Calculated properties

[PBEsol+D3(BJ)] cadmium dichloride (CdCl₂) [R3̄m, #166], 2D slab, 2-layer: energy of cleavage = 0.4 J/m^2
[HSE06@PBE] AlGa₂Sb₃ [Pm, #6], [001] axis strained uniaxially by +2%: computed lowest direct bandgap = 0.801 eV
[HSE] manganous ferrite (MnFe₂O₄) [Imma, #74]: ferromagnetic stabilization energy relative to the lowest competing magnetic order = -211 meV per magnetic atom
[PBE+D3(BJ)] MoSSe [Cm, #8], 2D slab, 3-layer: energy of cleavage = 0.6 J/m^2
[PBE+D3(BJ)] Pb₃La [Pm3̄m, #221] (remark: without LO-TO splitting): maximum zone-center phonon frequency (no LO-TO splitting) = 120 cm-1
[r²SCAN+rVV10] Sn₂Cs₃Br₉ [P3̄m1, #164]: mass per unit volume = 4.45 g/cm³, formation energy ΔE_cp relative to the most competing phases = 10 meV atom⁻¹, cohesive energy of the solid = 3.03 eV atom⁻¹
[r²SCAN] MgMnPt2 [I4/mmm]: net magnetic moment μ = 0.0 Bohr magnetons per atom
[anisotropic Eliashberg theory in r²SCAN] TcY₂H₆ [Fm3̄m, #225]: anisotropic Eliashberg T_c (r2SCAN) = 20.4 K
[DD-r²SCANH with spin-orbit coupling] Zn2Te3O8 [C2/c]: computed bandgap = 5.6 eV [experiment: band gap 3.75 eV (single crystal, optical absorption)]
[r²SCAN] MoTi₂Ge₂ [P4/mbm, #127]: E_form = -0.6 eV atom⁻¹
[r²SCAN] ordered Sn₂.₅Ge₀.₅As₂ [P3m1, #156]: volume per atom = 30 A^3/atom
[MS2] ordered Cd₀.₅Zn₀.₅S [P4̄m2, #115]: computed bandgap = 1.8 eV
[r²SCAN+rVV10] Co₃O₅B [Pbam, #55]: computed E_g (direct) = 0.90 eV
[GGA-PBEsol] AgFe₃ [Pm3̄m, #221]: mass per unit volume = 9.087 g/cm³, mean distance to the closest neighbouring atom = 2.611 angstrom, a-axis length = 3.692 angstrom, average distance from Ag to its 12 nearest neighbors = 2.611 angstrom, average distance from Fe to its 12 nearest neighbors = 2.611 angstrom
[r²SCAN] ScNaO₂ [I4₁/amd, #141]: mass per unit volume = 3.68 g/cm³, formation energy ΔE_cp relative to the most competing phases = 78 meV atom⁻¹, cohesive energy of the solid = 5.73 eV atom⁻¹
[r²SCAN+U] MoWMgO₄ [Ima2, #46]: largest site-resolved magnetic moment = 1.71 μ_B, μ_0M_s = 0.00 T